DFT results

PbC2N2S2 [C2/c, No. 15], neutral N antisite on the C site, 28-site supercell / HSE06 / average outward displacement of the defect's nearest neighbors 0.073 angstrom / maximum host-atom displacement 0.552 angstrom
cristobalite-like germanium diselenide [I-42d, No. 122], interstitial H atom, optimal growth conditions for forming the defect / r2SCAN+rVV10 with HSE06 band edges / energy of defect formation with the Fermi level at the gap centre 1.52 eV
Pd2Pt4Cu [C2/m, No. 12] / r2SCAN / electric field gradient (EFG) Vzz at palladium nuclei 1.33 ×10²¹ V/m² / Pd quadrupolar coupling magnitude 21.2 MHz / highest Pd NQR frequency 6.35 MHz / electric field gradient (EFG) Vzz at copper nuclei 0.77 ×10²¹ V/m² / Cu-site field-gradient asymmetry parameter 0.37
K2AgEuCl6 [R-3m] / r2SCAN+rVV10 / N_4d(EF) of Ag in states/(eV·Ag atom) 0.56 / N_5d(EF) of Eu in states/(eV·Eu atom) 0.015 / N_4f(EF) of Eu in states/(eV·Eu atom) 1.88 / N_3p(EF) of Cl in states/(eV·Cl atom) 0.14
InGa5Sb6 [P2, No. 3], Si dopant on a Sb site (next to 3 Ga and 1 In), on 1 of 12 sublattice sites / r2SCAN / a 6.163 angstrom / unit-cell parameter b 6.134 angstrom / lattice parameter c 9.743 angstrom / average distance from the dopant site to its 4 nearest neighbors 2.466 angstrom / per-atom volume change ΔV/V0 -2.424 %
orthorhombic BiVO4(001) on top of AgAlO2(11-20) / r2SCAN+rVV10 / interface separation energy 1.46 J/m^2 / minimum distance across the interface d_min 1.86 angstrom / interface dipole 1.85 eV
crystalline Zr3Ti on amorphous HfO2 with 2 O/nm² between them / r2SCAN with HSE06 band edges (remark: a learned potential made the glass; doubtful) / Schottky barrier to the valence band 4.392 eV
BiMnS2Cl [Pnma] / r2SCAN / density of states effective mass for electrons 0.77 m0 / conduction band effective density of states Nc at 300 K 1.7e+19 cm^-3 / separation between the lowest conduction band and the next one of the same spin 0.00 eV / hole effective mass mh* 3.3 m0 / density of states effective mass of holes 3.8 m0 / effective density of states in the valence band at 300 K 1.9e+20 cm^-3
CuSeF [C2/m] / HSE06 / ε_inf 8.04 / refractive index 2.83 / Δn 1.568 / below-gap reflectance 0.229 / electronic polarizability αe 7.93 Å³ per formula unit
ordered TiNiCuGa0.5Al0.5 [P-4m2, No. 115] / r2SCAN / DOS at the Fermi level 0.43 per eV per atom
ZrSnPtS6 [P3m1, No. 156], (0001) plane strained biaxially by +0.5% / HSE06+D3 / calculated minimum direct band gap 2.042 eV / strain energy Es 0.586 meV atom⁻¹ / mean in-plane stress (negative in compression) 0.933 GPa
Y2IrTe [R3m, No. 160] / r2SCAN+rVV10 / number of 5p electrons per tellurium atom in filled states 4.6 / DOS-weighted average of E − EF over occupied Te 5p states -3.18 eV
Ca2Ti3O8 [C2/m], interstitial O, in the growth that favours it most / r2SCAN with HSE06 band edges (remark: further charges may be stable) / formation energy in the +1 charge state with the Fermi level at the valence band maximum 0.93 eV / formation energy in the 0 charge state with the Fermi level at the valence band maximum 2.11 eV / formation energy in the -1 charge state with the Fermi level at the valence band maximum 4.79 eV / formation energy in the -2 charge state with the Fermi level at the valence band maximum 6.87 eV
Sc3Si on amorphous ZrO2 / r2SCAN (remark: a learned potential made the glass; this method failed a lab check: effective work function on HfO₂) / gate electrode EWF 3.576 eV
LiTlNd2Mo4O16 [C2/c, No. 15], Zr dopant on a Nd site / r2SCAN with HSE06 band edges (remark: further charges may be stable) / zero-phonon transition energy for hole capture by the q = 0 defect 2.98 eV / structural relaxation energy after a defect of charge 0 captures a hole 1.16 eV / average phonon energy for hole capture in charge state 0 75 meV / crossing-point barrier for nonradiative multiphonon hole capture by the center in charge state 0 0.72 eV / luminescence band maximum for radiative capture of a hole by the defect with charge 0 1.83 eV / emission FWHM at 300 K for hole capture in charge state 0 0.73 eV
Zn5OS4 [I-4, No. 82] / a hybrid's calculation of manganese's light (HSE06 ΔSCF on r2SCAN+U's structure, scaled to measurement) / luminescence energy of divalent manganese 2.53 eV
Ba2NH (barium nitride hydride) [R-3m, No. 166], Ba self-interstitial / r2SCAN with HSE06 band edges / number of singly occupied orbitals in the +2 charge state 0.00 / number of singly occupied orbitals in the +1 charge state 1 / number of singly occupied orbitals in the 0 charge state 2
Ru2TaSn [I4/mmm] / r2SCAN / number of 4d electrons per ruthenium atom in filled states 7.5 / DOS-weighted average of E − EF over occupied Ru 4d states -2.92 eV / number of 5d electrons per tantalum atom in filled states 3.7 / DOS-weighted average of E − EF over occupied Ta 5d states -3.56 eV / number of 5s electrons per tin atom in filled states 1.2 / DOS-weighted average of E − EF over occupied Sn 5s states -9.31 eV
CaLaAl3O7 [P21, No. 4] / r2SCAN / switching energy barrier ΔE (upper limit) 85.3 meV atom⁻¹ / upper bound on the polar well depth 85.3 meV atom⁻¹ / energy of the nonpolar reference structure relative to the polar phase 85.3 meV atom⁻¹
1T-hafnium diselenide [P-3m1, No. 164], uniaxially strained by +1.6% along [1-100] / PET-MAD-S 1.6+D3(BJ) (machine-learned potential) (remark: without LO-TO splitting) / highest Γ-point phonon frequency 223 cm^-1
Ti2TaMn3 [P4/mmm, No. 123] / r2SCAN / Ti-projected spin moment magnitude from a calculation with spin-orbit coupling 0.54 μ_B / Ta-projected spin moment magnitude from a calculation with spin-orbit coupling 0.17 μ_B / total ms (with SOC) 2.02 μB per formula unit
CuTeSeCl [P21/c] / r2SCAN+rVV10 / energy above the convex hull 0.0 meV atom⁻¹ / atomization energy per atom 3.06 eV atom⁻¹ / density ρ 5.08 g/cm3 / formation energy with SOC -0.398 eV atom⁻¹
BaEuSi [Pnma, No. 62] / r2SCAN / formation energy from the elements -0.5 eV atom⁻¹
KAgF6 [R-3m, No. 166], at 6 gigapascals / PBEsol / calculated minimum direct band gap 1.296 eV